[lab-measured] TiO2 (rutile, P42/mnm, Z = 2): cell volume V = 61.88 Å³
[lab-measured] CaMg(CO3)2 (dolomite, R-3, hexagonal axes, 30 atoms per cell, single crystal): cell volume V = 320.2 Å³
[lab-measured] H20PtC6N2O9 (P-1, 76 atoms per cell, 100 K, diffraction): cell volume V = 637.7 Å³
[lab-measured] ZnSb2O4 (PbPb2O4 type, P42/mbc, 28 atoms per cell): cell volume V = 429.4 Å³
[lab-measured] VC (B1, Fm-3m, 8 atoms per cell): cell volume V = 72.62 Å³
[lab-measured] NaFe3Al6(Si6O18)(BO3)3O3F (buergerite, R3m, hexagonal axes, 150 atoms per cell): cell volume V = 1568 Å³
[lab-measured] Cs2KLaF6 (cubic elpasolite, Fm-3m, 40 atoms per cell): cell volume V = 898.6 Å³
[lab-measured] AgCrO2 (R-3m, hexagonal axes, 12 atoms per cell): cell volume V = 142.8 Å³
[lab-measured] Nb3Sb (β-W, Pm-3n, 8 atoms per cell): cell volume V = 145.9 Å³
[lab-measured] Ru2B3 (hexagonal, P63/mmc, Z = 2): cell volume V = 93.65 Å³
[lab-measured] HoLiF4 (scheelite, I41/a, 24 atoms per cell): cell volume V = 287.5 Å³
[lab-measured] Cu6Hg3Sb4S12 (gruzdevite, R3, hexagonal axes, Z = 3): cell volume V = 1578 Å³
[lab-measured] RhIn3 (P42/mnm, Z = 4, single crystal, single-crystal XRD): cell volume V = 346.7 Å³
[lab-measured] Eu3Zn2Cu2P4 (P-3m1, 11 atoms per cell, diffraction): cell volume V = 226.9 Å³
[lab-measured] ZnPt3 (Pm-3m, Z = 1, diffraction): cell volume V = 59 Å³
[lab-measured] Na2MnCrF7 (P3121, Z = 6, diffraction): cell volume V = 866.4 Å³
[lab-measured] Na2Ni2B12O21 (C2/c, Z = 4, diffraction): cell volume V = 1447 Å³
[lab-measured] TcSi (P213, Z = 4): cell volume V = 107.5 Å³
[lab-measured] La2BiN (P4/nmm, Z = 2): cell volume V = 219.1 Å³
[lab-measured] Ni4B3 (Pnma, Z = 4, diffraction): cell volume V = 234.1 Å³
[lab-measured] In2Co3S2 (R-3m, hexagonal axes, Z = 3, diffraction): cell volume V = 334.6 Å³
[lab-measured] AlPH4O6 (P21/c, 48 atoms per cell, diffraction): cell volume V = 416.5 Å³
[lab-measured] C4H5I (C2/c, 80 atoms per cell, 293 K, diffraction): cell volume V = 1054 Å³
[lab-measured] Gd2Al6Si4Pt (R-3m, hexagonal axes, 39 atoms per cell, 293 K, diffraction): cell volume V = 765.9 Å³
[lab-measured] VH6C2NO3 (P21/c, 52 atoms per cell, 293 K, diffraction): cell volume V = 458.8 Å³
[lab-measured] MnSi (FeSi type (B20), P213, Z = 4): cell volume V = 94.2 Å³
[lab-measured] Cs2AgAuCl6 (K7_6, I4/mmm, Z = 2): cell volume V = 602.4 Å³
[lab-measured] C12H8O3S (P-1, Z = 2, 150 K, diffraction): cell volume V = 496.3 Å³
[lab-measured] Dy3Mn3Ga2Si (P-62m, 9 atoms per cell, diffraction): cell volume V = 178.9 Å³
[lab-measured] La2O2S (A-type rare earth oxide, P-3m1, Z = 1): cell volume V = 98.67 Å³
[lab-measured] K2PO3F (Pnma, Z = 4, Structure determination): cell volume V = 456.2 Å³
[lab-measured] CuC6O4N8H4 (P-1, 23 atoms per cell, 123 K, diffraction): cell volume V = 252.2 Å³